First-principles data

formula, symmetry, system, experimental value, method, result
AuCu3-type YSn3, -, -, Debye temperature 210 K (calorimetric), PET-OMAD-S (machine-learned potential), Poisson's ratio (Hill average) 0.428; longitudinal speed of sound in a polycrystal 3.133 km/s; transverse speed of sound in a polycrystal 1.111 km/s; elastic Debye temperature 128.4 K
monoclinic BaCO3, -, -, -, PBE, computed band gap 4.50 eV
RbPbBiFe2S6, C2/m, -, -, r2SCAN linear response, magnon bandwidth by linear response 152 meV; Curie-Weiss temperature by linear response -1205 K; magnon speed by linear response 62.4 km/s
KAuBr2 (potassium gold bromide), "I4/mcm, #140", -, -, r2SCAN+rVV10, magnetic moment 0.00 μB/atom
L12 ScGa3, -, "-2.25% equibiaxial strain in (111), other strain components zero", -, PBE, "density of states within about 0.2 eV of the Fermi level 0.431 states/eV per atom; energy relative to the unstrained cell 10.89 meV/atom; mean in-plane stress, positive in tension -4.435 GPa"
O6 Se2 Th1, "C2/m, #12", -, -, r2SCAN+rVV10, volume 19.5 Å³/atom
ScAlN2, P4/mmm, -, -, PET-MAD-S 1.6 (machine-learned potential), volume 10.0 Å³/atom
FeB-type MnB, Pnma, -, density 6.37 g/cm³ (X-ray density), r2SCAN, density 6.56 g/cm³; energy above competing phases -81 meV/atom; cohesive energy 5.18 eV/atom; states at Fermi level 0.19 per eV per atom
Sc3OsC4, Immm, -, -, r2SCAN, bulk modulus 203 GPa
Zr2BCl2, P-3m1, -, -, "r2SCAN, from the optical spectrum", plasma energy of the free electrons 3.83 eV
Ge2 Na2 Se5, "Cmcm, #63", -, -, r2SCAN+rVV10, formation energy -0.69 eV/atom
intermetallic TiAgAl2, "I-4m2, #119", -, -, EAM (force field), lowest optical phonon at the zone centre (negative if imaginary) 136.8 cm⁻¹
Zr2Mo2I5Cl9, P1, -, -, r2SCAN+U, volume 35.5 Å³/atom
KFe2N2 (potassium iron nitride), "I4/mmm, #139", -, -, r2SCAN, volume 13.7 Å³/atom
Ir1 P1 Sb1, "Pc, #7", -, -, HSE06, computed least direct gap 1.54 eV
MgCu2-type CeOs2, -, -, -, r2SCAN, formation energy -0.23 eV/atom